Simulation summary

calcium cobalt nitride Ca₆CoN₅ (space group P6₃/mcm, no. 193) by HSE06 -> calculated energy band gap 1.85 eV
Gd(HSO₄)₃ (space group P6₃, no. 173) by r2SCAN -> calculated energy band gap 4.29 eV
cesium barium uranium oxide CsBaUO₄ (space group I4mm, no. 107) by HSE06 -> calculated energy band gap 3.59 eV
strontium lanthanum copper oxide Sr₂LaCu₄O₈ (space group Cmmm, no. 65) by HSE06 -> calculated energy band gap 0.00 eV
Ba-Tl compound BaTl₃ (space group Cmcm, no. 63) by r2SCAN -> calculated energy band gap 0.00 eV
Zn4SnGeO8 (space group C2/m) by HSE06 -> calculated energy band gap 2.32 eV
potassium cadmium zirconium oxide K₂CdZrO₄ (space group I-4, no. 82), on the lattice of K2CdTiO4 by DD-r2SCANH -> calculated energy band gap 5.89 eV
monoclinic zirconia (space group P2₁/c, no. 14) by HSEsol -> calculated energy band gap 5.23 eV; vs lab value: band gap 5.5 eV
sodium bismuth sulfide (space group I4₁/amd, no. 141) by r2SCAN+rVV10 -> calculated energy band gap 1.00 eV; vs lab value: NaBiS2 (alloy, Fm-3m): band gap 1.4 eV (nanostructure, optical absorption)
potassium barium iridium oxide K₃Ba₃IrO₈ (space group R-3m, no. 166) by HSE06 -> calculated energy band gap 0.00 eV
gahnite (zinc aluminate) by r2SCAN -> calculated energy band gap 4.77 eV
KScP₂Se₇ (space group C2, no. 5) by HSE06 -> calculated energy band gap 2.24 eV